Reported measurements

Q: What unit cell volume has been measured for BiCuSeO (tetragonal layered, P4/nmm, Z = 2, XRD refinement)?
A: 137.6 Å³.

Q: What unit cell volume has been measured for Mg2TiO4 (qandilite, Fd-3m, Z = 8, powder, 298 K, average of database entries)?
A: 602.1 Å³.

Task: give the experimental result for GdC6O7N10H14Cl (P-1, Z = 2, 291 K, diffraction).
Answer: unit cell volume 810.8 Å³

Task: give the experimental result for Pd2F6 (LiSbF6 type, R-3, hexagonal axes, Z = 3).
Answer: unit cell volume 306.9 Å³